Calculations on LiTl11Pa4F32 (space group P1) with PBE0 yield a calculated bandgap energy of 5.73 eV.

With PBE+D3, we obtain for CuMnO<sub>2</sub> (space group C2/m) a mean atomic volume of 11.4 Å3/atom. As measured, it has a volume of 11.38 Å³/atom (diffraction).

With r2SCAN shifted to the HSE06 gap, we obtain for KCr5Se8 (space group C2/m) a static index of refraction (electronic only) of 3.29, an optical permittivity ε<sub>opt</sub> of 10.8, a refractive index at 589 nm of 3.32, a long-wavelength birefringence of 0.196, an optical birefringence at 589 nm of 0.733 and a threshold energy for direct absorption of 1 per micrometer of 1.23 eV.

With r2SCAN+D3(BJ), we obtain for Pd3SeS5 (space group R3) a lowest zone-centre optic mode frequency (negative when imaginary) of 134.5 cm^-1.

Calculations on NaTiSe<sub>2</sub> (space group R-3m) with r2SCAN meta-GGA yield a bulk elastic modulus of 52 GPa.

Calculations on KH<sub>2</sub>PO<sub>2</sub> (space group C2/c) with r2SCAN+rVV10 yield a maximum acousto-optic figure of merit M<sub>2</sub> for longitudinal waves of 10.19 10⁻¹⁵ s³/kg, a largest Brillouin scattering figure of merit n⁷p²/ρv of 177 10⁻⁹ m² s/kg, a pressure coefficient of the mean refractive index of 23.28 10⁻³ per GPa and a highest photoelastic stress coefficient of 7.16 per TPa.

With mBEEF, we obtain for a (110)-oriented AgP<sub>3</sub>O<sub>8</sub> surface (space group C2/m) (8.2 Å thin film) a surface ionization energy of 6.80 eV.

With r2SCAN meta-GGA, we obtain for Sc3Co (space group Pnma) a calculated bandgap energy of 0.00 eV.

With r2SCAN meta-GGA, we obtain for SrCaF<sub>4</sub> (space group R-3m) (at T = 300 K) a cutoff frequency for 50% of the phonon heat transport in 100 nm grains of 99 cm^-1 and a cutoff frequency for 90% of the phonon heat transport in 100 nm grains of 261 cm^-1.

With r2SCAN meta-GGA, we obtain for Ca<sub>3</sub>C<sub>3</sub>Te (space group P-6m2) an energy above the convex hull of 116 meV/atom, a cohesive energy of 5.11 eV atom⁻¹, a volumetric mass density of 3.29 g/cm3 and a heat of formation with spin-orbit effects included of -0.631 eV atom⁻¹.

With r2SCAN+rVV10, we obtain for Au<sub>2</sub>SnTe (space group P2<sub>1</sub>/m) a real permittivity ε′ at 633 nm of -2.6 and an imaginary part of the relative permittivity at 633 nm of 25.

With r2SCAN meta-GGA, we obtain for Y<sub>4</sub>SnSeS<sub>2</sub> (space group P2/m) a ρ × λ (worst axis) of 28.6 ×10⁻¹⁶ Ω m².